Computed values

UAu2 (P6/mmm) by r2SCAN meta-GGA -> largest sphere-integrated spin magnetic moment 2.39 μ_B [experimental value: ordered moment 1 μB (for U, 2 K, magnetometry and neutron diffraction)]
C28H46Pb (P-1) by r²SCAN+rVV10 -> distance to the convex hull 84 meV/atom, cohesive energy (E_coh) 4.47 eV atom⁻¹, ρ_calc 1.56 g/cm^3, E_form (SOC) -0.111 eV atom⁻¹
NbPSe (Immm) by r2SCAN meta-GGA -> plasma frequency 2.95 eV, v_F,rms 4.13 ×10⁵ m/s, ρ_0 × λ 24.4 ×10⁻¹⁶ Ω m², lowest free-carrier plasma energy 2.19 eV, largest principal plasma frequency 3.37 eV, ρλ product along the best axis 19.7 ×10⁻¹⁶ Ω m²
filled beta-Mn-type Mo3Ni2N by r2SCAN meta-GGA -> K_0 295 GPa [experimental value: bulk modulus 330 GPa (powder, X-ray diffraction in a diamond anvil cell)]
SrMgZnGa2 (I-4m2, no. 119), at 1 GPa by vdW-DF3-opt1 -> volume 20.9 Å³/atom
Li2VSiO5 (P4/nmm) by r²SCAN+U -> largest phonon frequency in the Brillouin zone 1064 1/cm, zone-center wavenumber ν_LO of the highest longitudinal mode 1056 1/cm, arithmetic mean of the phonon frequencies 451 1/cm, Debye temperature from the mean phonon frequency 865 K, max. phononic bandgap width 192 1/cm, zero-point vibrational energy 83.8 meV/atom
Li2CdGeS4 (Pmn21, no. 31), at 300 K by r2SCAN meta-GGA -> phononic part of the thermal conductivity 5.0 W m⁻¹ K⁻¹, lattice contribution to thermal conductivity in the isotopically pure limit 5.1 W m⁻¹ K⁻¹, lattice thermal conductivity including grain-boundary scattering (100 nm grains) 2.5 W m⁻¹ K⁻¹, thermal diffusivity α (lattice only) 2.9 mm²/s, volumetric specific heat at constant volume 1.70 MJ/(m³ K), heat-capacity-weighted relative anharmonic linewidth (% of phonon frequency) 1.4
Rb3Na2AgF9 (C2/m) by r2SCAN meta-GGA -> ρλ figure of merit along the worst transport axis 268 ×10⁻¹⁶ Ω m², degree of transport spin polarisation 100 %
C13H11NO (P-1, no. 2) by r²SCAN+rVV10 -> distance to the convex hull 158 meV/atom, cohesive energy (E_coh) 5.23 eV atom⁻¹, ρ_calc 1.43 g/cm^3
LaYMg (C2/m, no. 12) by r2SCAN meta-GGA -> saturation magnetisation μ_0M_s 0.047 T, P(E_F) 0.0 %
TiW2CN2 (P3m1, no. 156) by WC -> density of states N(E) averaged over approximately E_F ± 0.2 eV 0.380 states/eV per atom
Ni2Au (I4/mmm) by HSE06 hybrid DFT (remark: doubtful: it relaxed to a cell whose proportions differ from the given one's by over 8%) -> total magnetic moment per atom 0.61 μB per atom
A15 Fe (Pm-3n) by DFT (PBEsol) -> spin-resolved e-ph coupling parameter λ (minority spin) 0.20, λ_tr (minority spin) 0.19
CuSiS3 (C2/m) by r²SCAN+rVV10 -> ρ_calc 3.127 g/cm^3, mean nearest-neighbor separation 2.164 angstrom, a 12.64 angstrom, lattice parameter b 3.370 angstrom, unit cell dimension c 9.411 angstrom, interaxial angle β in the conventional cell 95.78 °
TlV5Se8 (Cm, no. 8) by r2SCAN meta-GGA -> centre of gravity of the occupied Se 4p states with respect to the top of the valence band -3.29 eV
CuCNSe (P63mc, no. 186), on the lattice of CuCNS by HSE06 hybrid DFT -> optical absorption threshold at 10 per micron 4.130 eV, R at 589 nm 15.68 %, index of refraction n for 589 nm light 2.311, extinction coefficient k at 589 nm 0.000, index of refraction n for 193 nm light 1.781, extinction coefficient k at 193 nm 1.238
In4AlP2Sb3 (Imm2) by r2SCAN meta-GGA -> formation energy -0.27 eV atom⁻¹
VOCl (Pmmn) by revTPSS (remark: it relaxed far from the starting structure) -> formation energy -1.87 eV atom⁻¹ [experimental value: formation enthalpy -602.5 kJ/mol (298 K)]
BaLaNi2Sb2 (P-3m1, no. 164) by r²SCAN+rVV10 -> K_0 72 GPa
cubic gallium arsenide, Zn dopant on a Ga site, in the growth that favours it most by r²SCAN with HSE06 band edges -> E_form (E_F at midgap) -0.15 eV
TbTmGeI2 (P3m1, no. 156) by r²SCAN+rVV10 (remark: 4f levels left out) -> theoretical band gap E_g 0.28 eV
ZrPdZn4 (P6/mmm) by r2SCAN meta-GGA -> ε_1 at 633 nm 0.36, imaginary part of the relative permittivity at 633 nm 15
WVS3Se (P3m1, no. 156) by rVV10 -> lowest Γ-point phonon frequency excluding acoustic modes (imaginary reported as negative) 27.75 1/cm
Li2Tl2USe4 (C2/m, no. 12) by r²SCAN+rVV10 -> main component V_zz of the EFG tensor at Li 0.034 ×10²¹ V/m², Li quadrupolar asymmetry parameter η_Q 0.66, Li quadrupolar coupling magnitude 0.033 MHz, highest-frequency Li NQR line 0.018 MHz, main component V_zz of the EFG tensor at Tl 5.21 ×10²¹ V/m², Tl quadrupolar asymmetry parameter η_Q 0.94